First-principles data

Y₂MgZn [P4/mmm] by r2SCAN meta-GGA → CIELAB lightness L* 79, a* (CIELAB colour) -2, colour coordinate b* 6, chroma C* 6
P2₁3 OsSi (100) with a P3̄m1 SnSe₂ (0001) overlayer by r2SCAN+rVV10 → interface separation energy 1.41 J/m^2, shortest interatomic distance across the interface 2.41 Å, dipole potential step across the interface 0.54 eV
PdF₂ [Pbca] by r2SCAN meta-GGA → CBM effective mass 4.50 m_e
RbKF₆ [C2/m] by r2SCAN meta-GGA → average atomic basin volume of rubidium from Bader analysis 27.0 Å3, average atomic basin volume of potassium from Bader analysis 20.4 Å3, average atomic basin volume of fluorine from Bader analysis 15.6 Å3
La₃MgZn₂ [P4/mmm] by r2SCAN meta-GGA → ε2^inter(3 eV) 8.2, ε2^inter(5 eV) 6.1
Cu₃P₂O₈ [R3] by r2SCAN meta-GGA (remark: not the ground state) → maximum site-projected spin moment 0.700 μB [measured: Cu3P2O8 (P-1): ordered moment = 0.68 μB (for Cu)]
Ba₂Sr₂ZnAu [P4̄m2] by vdW-DF3-opt1 → electronic DOS in a window of about ±0.4 eV centered on the Fermi energy 1.146 states/eV per atom, excess enthalpy over a mechanical mixture of P4/mmm Sr₄ZnAu and P4/mmm Ba₄ZnAu 2.024 meV atom⁻¹
C₁₄H₁₄CdN₄S₂ [P2₁/c] by r2SCAN+rVV10 → V/N 11.4 Å³ per atom